Formula, Symmetry, Case, Functional, Remark, Result, experiment
SrPbHg2O2S2, P3m1, -, rVV10, -, lowest optical phonon at the zone centre (negative if imaginary) 16.83 cm⁻¹, -
orthorhombic SrHfSi₂O₇, #63, -, SevenNet-l3i5+D3(BJ) (machine-learned potential), -, lowest optical phonon at the zone centre (negative if imaginary) 57.70 cm⁻¹, -
rhombohedral ScAsO₃, #160, for T = 600 K, DFT (r2SCAN), -, cubic forces at classical thermal displacements percent of harmonic 20; four phonon percent of heat carrying phonons scattering 15; tunnelling percent of conductivity 5, -
ThGe (100) on CaMg₂Bi₂ (0001), -, -, r2SCAN+rVV10, -, shortest distance across 2.63 Å; interface dipole 0.113 eV, -
orthorhombic BiIn₂S₄, #74, -, r2SCAN + spin-orbit coupling, "The undoped crystal's own electrons and holes change the coefficient by 10 μV/K or more up to 10²¹ per cm³ at 300 K, up to 10²¹ at 600 K and up to 10²¹ at 900 K, and the second set's often at heavier doping and lower temperature too. Those values, of which some even have their sign reversed, hang on the overlap, and on giving electrons and holes the same relaxation time. r2SCAN can close a real gap. HSE06 gives these bands no gap", undoped Seebeck coefficient with scattering by density of states (300 K) 14 μV/K; undoped Seebeck coefficient with scattering by density of states (600 K) 23 μV/K; undoped Seebeck coefficient with scattering by density of states (900 K) 29 μV/K, -
monoclinic Y₄GeAsTe₂, #10, -, r2SCAN+rVV10, -, unscreened plasma energy of free electrons 3.48 eV; least unscreened plasma energy over polarisations 3.15 eV; lowest plasmon 0.99 eV; width of clear window above plasmon 0.04 eV; sunlight absorbed by an opaque piece 64 %; daylight through a 10 nm film 44 %, -
monoclinic LaPN₂, #15, -, DFT (r2SCAN), -, electronic permittivity 5.89; ionic permittivity 9.40; refractive index 2.43; birefringence 0.489; reflectance below the gap 0.173; electronic polarisability 10.4 Å³ per formula unit, -
rhombohedral Ba₃(AsO₄)₂ (barium arsenate), #166, -, diffusion Monte Carlo on cohesion (with LDA's fixed nodes), -, cohesive energy by diffusion Monte Carlo 5.19 eV per atom, -
tetragonal Ni₅Pd₄, #139, -, DFT (r2SCAN), -, site moments (Pd) 0.28 μB, -
triclinic MnAu₄Zn₇, #2, -, DFT (r2SCAN), -, "electrons per atom (filled shells, Mn 3d) 5.7; band centre from the Fermi level (filled shells, Mn 3d) -3.21 eV; electrons per atom (filled shells, Au 5d) 9.8; band centre from the Fermi level (filled shells, Au 5d) -5.21 eV; electrons per atom (filled shells, Zn 3d) 10; band centre from the Fermi level (filled shells, Zn 3d) -7.80 eV", -
Zr2Ni3Rh3, Pmmm, -, DFT (r2SCAN), -, site moments (Zr) -0.09 μB, -
hexagonal HfTiCSe, #186, -, DFT (r2SCAN), -, field gradient Vzz (Hf) 6.10 ×10²¹ V/m²; field gradient's asymmetry (Hf) 0.00; quadrupole coupling size (Hf) 497 MHz; highest NQR line (Hf) 107 MHz; field gradient Vzz (Ti) 0.86 ×10²¹ V/m²; field gradient's asymmetry (Ti) 0.00, -
hexagonal Sc₃IrZn₃Ge₂, #189, -, DFT (r2SCAN), -, interband ε2 (0.5 eV) 26; interband ε2 (0.75 eV) 38; interband ε2 (1 eV) 32; interband ε2 (1.25 eV) 28; interband ε2 (1.5 eV) 20; interband ε2 (2 eV) 19, -
cubic Mg₂Pb (magnesium plumbide), #225, -, "MACE-MPA-0 (a learned potential that was trained on PBE), at its own relaxed structure and not DFT's", -, volume 27.5 Å³ per atom, volume 26.62 Å³/atom (diffraction)
monoclinic MoZrVTe₆, #8, -, rVV10, -, computed band gap 0.00 eV, -
NiIr4Ga5, P4/mmm, -, DFT (r2SCAN), -, interband ε2 (0.5 eV) 46; interband ε2 (0.75 eV) 40; interband ε2 (1 eV) 33; interband ε2 (1.25 eV) 26; interband ε2 (1.5 eV) 23; interband ε2 (2 eV) 15, -